DFT results

PET-OMat-S (machine-learned potential) predicts that NiTaMo4 in Cmmm (remark: without LO-TO splitting) has a maximum zone-center phonon frequency (no LO-TO splitting) of 228 1/cm.
r2SCAN meta-GGA gives dolomite CaMg(CO3)2 in R-3 (remark: without LO-TO splitting) a maximum zone-center phonon frequency (no LO-TO splitting) of 1453 1/cm. When CaMg(CO3)2 (R-3) is measured, the highest zone-centre phonon is 1441 cm⁻¹ (295 K, Raman).
r2SCAN meta-GGA gives AgCu2SbTe4 in I-42m (remark: without LO-TO splitting) a maximum zone-center phonon frequency (no LO-TO splitting) of 172 1/cm.
HSE06 hybrid DFT gives Pd2P in Fm-3m (on the lattice of Cu2P) (remark: without LO-TO splitting) a maximum zone-center phonon frequency (no LO-TO splitting) of 335 1/cm.
MACE-MPA-0 (machine-learned potential) predicts that ZnAl2SnN4 in I-4 (remark: without LO-TO splitting) has a maximum zone-center phonon frequency (no LO-TO splitting) of 665 1/cm.